Calculated properties

[r2SCAN+rVV10] Ag2HgSnSe4 (I222): atomic volume = 25.9 Å^3/atom [observed: Ag2HgSnSe4 (Pmn21): volume 27.13 Å³/atom (diffraction)]
[an independent-particle absorption spectrum (r2SCAN+rVV10, shifted to HSE06's gap)] Ba2HgAs2 (Cmc21): absorption onset (α = 1 μm⁻¹) = 0.85 eV, high-frequency dielectric constant ε_∞ in the independent-particle approximation = 11.38, spread in the absorption edge across light polarizations = 0.15 eV, Δn at 1310 nm = 0.401, n at 1310 nm = 3.65, theoretical absorption onset offset E_onset − E_g = 0.20 eV
[PBE] Hf2Ge (I4/mcm): electronic density of states near the Fermi level (within about 0.2 eV) = 0.387 states/eV per atom
[r2SCAN] Sr4Hf3O10 (I4/mmm): r2SCAN-calculated ε_inf = 3.94
[r2SCAN+rVV10] Li2TlB2 (R-3m): formation energy per atom = -0.15 eV atom⁻¹
[PBEsol] Mg3CdO4 (Pm-3m), ε_biax = +1% in the (001) plane (remark: doubtful): m_h* (harmonic average over directions) = 0.607 m_0
[r2SCAN] CoSCl6 (R-3): inverse absorption coefficient α⁻¹ at 30.4 nm from time-dependent density functional theory = 123.2 nm, inverse absorption coefficient α⁻¹ at 58.4 nm from time-dependent density functional theory = 8.1 nm, 30.4 nm reflectivity calculated with time-dependent DFT = 0.47 %, 58.4 nm reflectivity calculated with time-dependent DFT = 13.8 %, optical penetration depth at 30.4 nm divided by that at 58.4 nm = 15.3
[r2SCAN+rVV10] hexagonal Be3N2: bulk modulus B_0 = 224 GPa
[PBEsol] In2AlAsSb2 (I-4m2): atomic volume = 30.6 Å^3/atom
[r2SCAN] VW2CrB6 (Amm2): bulk modulus B_0 = 300 GPa
[r2SCAN] CaP (P-62m): hole effective mass in the heaviest direction = 0.68 m_0, VB1–VB2 splitting at the VBM = 0.00 eV, smallest vertical gap to the next band up among states near the conduction band edge = 0.26 eV, smallest energy separation to the next band among states near the valence band maximum = 0.00 eV, average effective mass of the heavier carrier = 0.54 m_0
[r2SCAN] YGaN2 (P-4m2), ε_biax = -3% in the (001) plane: electron effective mass m* = 0.25 m_0
[r2SCAN, by a search for non-collinear orders] Mn2Ir (Pnma): total magnetization from a noncollinear calculation = 0.00 μB per formula unit
[r2SCAN] Li2MoO3 (C2/m): atomic volume = 8.7 Å^3/atom
[rev-vdW-DF2] Ge2Al2S5 (P-3m1), nanosheet, 1L nanosheet: cleavage energy E_cl = 0.31 J m⁻²
[r2SCAN] NaMnO4 (I41/a): optical permittivity ε_opt = 3.30, lowest optic-mode frequency ω_opt,min = 85 cm-1, highest optical phonon frequency for q → 0 including the nonanalytic term = 1013 cm-1, ν(Na) for oscillation in unison with its own images = 135 cm-1
[PBEsol] CsAu (Pm-3m), +2.4% biaxial strain in the (110) plane: bulk modulus B_0 = 13 GPa
[HSE06@PBE] zinc-blende ZnS, external pressure of 10 GPa: theoretical lowest direct band-gap energy E_dir = 3.954 eV [observed: ZnS (zinc blende, F-43m) at ambient pressure: band gap 3.68 eV (direct, bulk)]
[r2SCAN+rVV10] PbBi2Se4 (R3m): mass density = 7.63 g/cc, energy relative to the most stable decomposition products = 46 meV per atom, cohesive energy E_c = 3.17 eV atom⁻¹, total density of states (TDOS) at E_F = 0.00 per eV per atom
[MACE-MPA-0 (machine-learned potential)] GdScO3 (P-3m1), 2/2 superlattice: bulk modulus B_0 = 149 GPa
[PBEsol] Cs2TeI6 (Fm-3m): minimum optical phonon frequency ω_min at the Γ point (imaginary modes negative) = 12.24 cm-1
[r2SCAN] crystal of GaAs with beryllium doping of 10^18.35 per cm³, thermally annealed at 500 °C following 500 °C growth at anion share 0.5 under hydrogen at 10^−0.5 bar: decimal logarithm of the hole number density per cubic centimetre = 18.35, acceptor ionisation energy = 0.0202 eV, log10 dopant solubility [cm^-3] = 20.22, supersaturation Δμ = -0.633 eV
[PBEsol] In4P3As (R3m): single-crystal elastic constant C33 = 119.0 GPa, single-crystal elastic constant C44 = 26.91 GPa, Poisson's ratio from the Hill-averaged bulk and shear moduli = 0.291, empirically predicted hardness H_V = 4.659 GPa, longitudinal sound velocity v_l (polycrystalline) = 4.584 km/s, aggregate shear-wave velocity V_S = 2.486 km/s
[rev-vdW-DF2] TaSSe, nanosheet, 2L, θ = 180°, Se atop S: electronic density of states near the Fermi level (within about 0.2 eV) = 0.802 states/eV per atom, interlayer binding energy of the bilayer = 0.284 J m⁻²
[GW (G0W0@PBE)] α-LiAlO2, external pressure of 3 GPa: theoretical band gap E_g = 9.49 eV
[r2SCAN with spin-orbit coupling] Cd3PI3 (Pm): CBM Rashba splitting parameter calculated with r²SCAN = 0.22 eV Å, uniaxial spin fraction at the CB edge (r2SCAN) = 64 %, overall uniaxial spin fraction at the conduction band minimum in r²SCAN = 64 %, valley splitting energy at the top of the valence band with the r2SCAN meta-GGA = 0.000 meV
[r2SCAN] LuAc2Mg (Fm-3m), (110) surface plane: surface energy σ = 0.77 J m⁻²
[r2SCAN] Pt13Cu2Zn5 (P2/m): net spin moment = 0.00 Bohr magnetons per atom
[r2SCAN] BaNdMn2O6 (P4/mmm) (remark: 4f moments left out): maximum on-site magnetic moment = 2.97 Bohr magnetons, magnetic polarization J = 0.70 T, magnitude of the spin polarisation P at the Fermi energy = 100 %, energy advantage of parallel spin alignment over the best alternative arrangement = 22 meV per magnetic atom
[r2SCAN+rVV10] Rb2CuVS4 (Fddd): theoretical band gap E_g = 1.12 eV
[r2SCAN] inverse Heusler Mn2NiGa (F-43m): formation energy per atom = -0.26 eV atom⁻¹
[PBEsol] CoCuGa2 (Fm-3m) (remark: without LO-TO splitting): maximum zone-center phonon frequency (no LO-TO splitting) = 204 cm-1